## stannite-type Ag2ZnSnS4
the RPA on formation and cohesion (on r2SCAN's orbitals) results
RPA cohesive energy: 3.10 eV atom⁻¹

## zinc-blende AlSb
the RPA on formation and cohesion (on r2SCAN's orbitals) results
RPA cohesive energy: 3.30 eV atom⁻¹
formation energy from exact exchange plus RPA correlation (EXX+RPA): -0.33 eV atom⁻¹
observed: cohesive energy = 3.6 eV per atom, formation enthalpy = -50.4 kJ/mol